Simulation summary

La2BiTe in Cmme, +0.75% biaxial strain in the (001) plane by r²SCAN → a-axis lattice constant 9.381 Å, b 13.26 Å, c 9.244 Å, density ρ 7.095 g/cm3, mean nearest-neighbour distance 3.288 Å, min. Te–1NN distance 3.286 Å
thortveitite-type scandium pyrogermanate in C2/m, monoclinic, ε_biax = -3% in the (100) plane by r²SCAN → a-axis lattice constant 6.721 Å, b 8.440 Å, c 4.773 Å, density ρ 4.341 g/cm3, mean nearest-neighbour distance 1.796 Å, min. Sc–1NN distance 2.079 Å
defect chalcopyrite zinc gallium selenide by rVV10 → a-axis lattice constant 5.620 Å, c 11.105 Å; vs experimental value: a = 5.496, c = 10.99 Å (defect chalcopyrite, 298 K, structure uncertain)
Sn3PtS7Te in R3m by HSE06 → a-axis lattice constant 7.568 Å, c 17.57 Å, density ρ 5.161 g/cm3, mean nearest-neighbour distance 2.489 Å, min. Sn–1NN distance 2.560 Å, d_max from Sn to its first coordination shell 2.860 Å
Ba3V2O8 in R-3m by r2SCAN+rVV10 → a-axis lattice constant 5.750 Å, c 21.286 Å; vs experimental value: a = 5.762, c = 21.287 Å (diffraction)
BeP2 in C2/c, Pb substituting for P (site 1 of 5), 1 in 16 by r²SCAN → a-axis lattice constant 10.10 Å, b 10.15 Å, c 8.104 Å, average bond length at the dopant site (4 nearest neighbors) 2.509 Å, volumetric strain based on volume per atom 4.106 %
monoclinic Ta₂Zr₂C₃ in C2/m, monoclinic by r²SCAN → a-axis lattice constant 10.98 Å, b 3.259 Å, c 5.527 Å, density ρ 10.07 g/cm3, mean nearest-neighbour distance 2.202 Å, β angle of the conventional unit cell 104.6 deg
trigonal Ni₂LaMgP₂ in P3̄m1, trigonal, ε_biax = -1% in the (112̄0) plane by r²SCAN → a-axis lattice constant 3.950 Å, c 6.957 Å, density ρ 5.999 g/cm3, mean nearest-neighbour distance 2.459 Å, min. La–1NN distance 3.019 Å, d_max from La to its first coordination shell 3.479 Å
trigonal Mg₅CdTe₆ in P3m1, trigonal by HSE06 → a-axis lattice constant 4.582 Å, c 22.41 Å, density ρ 4.073 g/cm3, mean nearest-neighbour distance 2.799 Å
triclinic C₅H₄N₂O₃S₂ in P1̄, triclinic, under 1.5 GPa by r2SCAN+D3(BJ) → a-axis lattice constant 5.655 Å, b 7.212 Å, c 8.691 Å, density ρ 2.102 g/cm3, mean nearest-neighbour distance 1.232 Å, min. S–1NN distance 1.729 Å; vs experimental value: C5H4N2O3S2 (P-1): a = 5.833, b = 7.459, c = 9.197 Å (293 K, X-ray diffraction, on the paper's own axes)
In2Al2As3Sb in Cm by HSE06 → a-axis lattice constant 14.03 Å, b 4.233 Å, c 7.377 Å, density ρ 4.854 g/cm3, mean nearest-neighbour distance 2.539 Å, average distance between As and its 4 nearest neighbours 2.561 Å
tetragonal PdRh₂LaB in P4/mmm, tetragonal by r²SCAN → a-axis lattice constant 4.274 Å, c 4.314 Å, density ρ 9.731 g/cm3, mean nearest-neighbour distance 2.318 Å, average distance between Pd and its 2 nearest neighbours 2.157 Å
RbTbSe2 in R-3m by optB88-vdW → a-axis lattice constant 4.230 Å, c 23.759 Å; vs experimental value: a = 4.22, c = 23.631 Å (153 K, diffraction)
cubic Sc₇Y in Fm3̄m, cubic, yttrium-site lanthanum, 1/4 substitution by r²SCAN → a-axis lattice constant 9.408 Å, average bond length at the dopant site (12 nearest neighbors) 3.327 Å, volumetric strain based on volume per atom 0.143 %
rhombohedral thallium bismuth sulfide in R3̄m, rhombohedral by MS2 → a-axis lattice constant 4.098 Å, c 22.168 Å; vs experimental value: a = 4.15 Å (rhombohedral)
rhombohedral AlInMgO₄ in R3m, rhombohedral, +2% [0001] uniaxial strain by r²SCAN → a-axis lattice constant 3.262 Å, c 25.61 Å, density ρ 4.859 g/cm3, mean nearest-neighbour distance 1.952 Å, min. O–1NN distance 1.878 Å, d_max from O to its first coordination shell 2.184 Å
hexagonal Ga₂Ti₆C in P6̄2m, hexagonal by r²SCAN → a-axis lattice constant 6.942 Å, c 3.177 Å, density ρ 5.493 g/cm3, mean nearest-neighbour distance 2.488 Å
Ba3NiO4 in R-3c, As substituting for Ni, 1 in 4 by r²SCAN → a-axis lattice constant 7.808 Å, c 16.88 Å, average bond length at the dopant site (3 nearest neighbors) 1.765 Å, volumetric strain based on volume per atom 0.740 %
monoclinic Cu₂NiCo₂ in C2/m, monoclinic by PBEsol → a-axis lattice constant 8.246 Å, b 2.466 Å, c 6.081 Å, density ρ 9.362 g/cm3, mean nearest-neighbour distance 2.414 Å, β angle of the conventional unit cell 119.4 deg
Ag2Al in Cm by r²SCAN → a-axis lattice constant 10.40 Å, b 2.914 Å, c 6.743 Å, density ρ 8.099 g/cm3, mean nearest-neighbour distance 2.752 Å, β angle of the conventional unit cell 102.9 deg; vs experimental value: Ag2Al (Mg type (hP2), P63/mmc): density = 8.12 g/cm³
trigonal In₃Cu₃Pd₄Ni₂ in P3m1, trigonal, under 3 GPa by r²SCAN → a-axis lattice constant 4.338 Å, c 10.62 Å, density ρ 10.34 g/cm3, mean nearest-neighbour distance 2.569 Å, min. Pd–1NN distance 2.564 Å, d_max from Pd to its first coordination shell 3.219 Å
orthorhombic strontium orthostannate in Cmce, orthorhombic, strontium-site silver, 1/8 substitution by r²SCAN → a-axis lattice constant 5.716 Å, b 12.70 Å, c 5.711 Å, average bond length at the dopant site (8 nearest neighbors) 2.770 Å, volumetric strain based on volume per atom -0.445 %
rhombohedral GaCuNiLa in R3m, rhombohedral by r²SCAN → a-axis lattice constant 4.219 Å, c 14.72 Å, density ρ 7.265 g/cm3, mean nearest-neighbour distance 2.552 Å
gadolinium aluminate perovskite in Pnma, orthorhombic by vdW-DF-cx → a-axis lattice constant 5.315 Å, b 7.446 Å, c 5.245 Å; vs experimental value: a = 5.305, b = 7.449, c = 5.254 Å (295 K, diffraction, on the paper's own axes)